First-principles data

At the HSE06+BSE level, SrCaF4 (P4/mmm) (-3% biaxial strain in the (001) plane) shows a ground-state direct-exciton binding energy of 1.349 eV, an EX (lowest bright state) of 7.860 eV and a 589 nm refractive index with excitonic contributions included of 1.539.
At the DFT-r2SCAN level, CuAuNb2S4 (P-3m1) shows a r²SCAN bandgap excluding SOC of 0.10 eV.
At the HSE06 + spin-orbit coupling level, Ba3Zr2S7 (I4/mmm) shows an intrinsic thermopower at 600 K with a scattering rate proportional to the density of states of -1039 μV K⁻¹ and an intrinsic thermopower at 900 K with a scattering rate proportional to the density of states of -722 μV K⁻¹.
According to DFT-r2SCAN, the (210) surface of NdN (Fm-3m) (ending in NdN over NdN) has a displacement of surface neodymium atoms away from the middle of the slab of -0.12 Å and a displacement of surface nitrogen atoms away from the middle of the slab of -0.25 Å.
At the TASK level, BaAgSbO4 (P-42c) shows a conduction-band effective mass of 0.62 mₑ.
At the SevenNet-l3i5 (machine-learned potential) level, MgIr2CoC (P4/mmm) shows an E_f of 0.0 eV/atom.
At the DFT-r2SCAN level, the Ir(4f) photoemission peak of IrO2 (P4_2/mnm) (reference: iridium, in space group 225) shows a binding energy with respect to EF of 61.61 eV, a core-level shift of 0.81 eV, an initial-state shift of 0.59 eV and a BE shift due to core-hole screening of 0.22 eV.
At the r²SCAN+rVV10 level, TiBi4 (P4/mcc) shows an ε′(633 nm) of -0.48 and an Im(ε) at 633 nm of 30.
At the DFT-r2SCAN level, scheelite-type NaLaMo2O8 (I-4) shows a me* (DOS) of 3.4 mₑ, an effective conduction band density of states (300 K) of 1.6e+20 cm⁻³, a ΔE to next CB of 0.18 eV, an effective hole mass of 3.7 mₑ, a hole DOS mass mdh of 7.7 mₑ and a hole effective density of states (Nv) at 300 K of 5.3e+20 cm⁻³.
Experimentally, CsSn2Br5 (I4/mcm) has a volume of 34.36 Å³/atom (diffraction). At the r²SCAN+rVV10 level, CsSn2Br5 (I4/mcm) shows a cell volume per atom of 34 Å³ per atom.
At the AM05 level, Ga2AlIn2As5 (R3m) (remark: doubtful: the gap is so narrow that the bands may be crossed or inverted) shows a calculated minimum vertical band gap of 0.020 eV.
At the DFT-r2SCAN level, Na2NbF7 (C2/c) shows a size of the Nb NMR quadrupolar coupling CQ of 45.4 MHz and a highest NQR transition frequency for Nb of 7.06 MHz.
According to DFT-r2SCAN, Zr3GaP (Cmcm) has a shortest Zr–P distance of 2.50 Å and a shortest Zr–Ga distance of 2.80 Å.
At the r²SCAN+rVV10 level, KMgCrTe3 (P2_1/m) shows a number of 5p electrons per tellurium atom in filled states of 4.9 and a normalized first moment of the occupied Te 5p projected density of states about the VBM of -2.60 eV.
At the DFT-r2SCAN level, SrBiPtO6 (P312) shows a shear modulus of 36.4 GPa, a Young's modulus (Y) of 96.6 GPa, a Poisson ratio of 0.33, a density ρ of 7.20 g/cm3, a bulk modulus −V(∂P/∂V) of 83.2 GPa and a universal elastic anisotropy (AU) of 1.0.
According to r²SCAN+rVV10, BaAgCmTe3 (Cmcm) has a shortest Ag–Te distance of 2.79 Å, a nearest-neighbour distance d(Cm–Te) of 3.12 Å and a shortest Ba–Te distance of 3.46 Å.
At the DFT-HSE06 level, SnSi3Se8 (C2) shows a bulk elastic modulus of 19 GPa.
According to DSH, Ca3P2 (P6_3/mmc) has a calculated minimum vertical band gap of 2.785 eV and an optical transition energy (median) of 5.404 eV.
According to DFT-r2SCAN, Na(C2H5O2N)(NO3) (Cc) has a conduction-band effective mass of 5.10 mₑ.
At the r²SCAN+rVV10 level, C20H22N2O10S2Zn (C2/m) shows a conduction-band effective mass of 13.00 mₑ.
At the DFT-r2SCAN level, Y5B (R-3m) shows a lowest optical-branch frequency at the BZ center (negative for an imaginary mode) of 29.82 cm-1.
According to HISS, MoSn4S10 (C2/m) (remark: doubtful) has a calculated bandgap energy of 0.8 eV.
According to DFT-r2SCAN, CrB-type HfNi has a shear modulus of 35 GPa and a Young's modulus (Y) of 98 GPa.
At the DFT-r2SCAN level, Ti2MoSi2 (P4/mbm) shows an ωp of 2.62 eV, a Fermi velocity vF (rms) of 3.46 ×10⁵ m/s, a resistivity–mean free path product (ρλ) of 26.0 ×10⁻¹⁶ Ω m², a minimum plasma energy ħω_p of 2.57 eV, a maximum plasma energy ħω_p of 2.70 eV and a best-axis ρλ of 23.9 ×10⁻¹⁶ Ω m².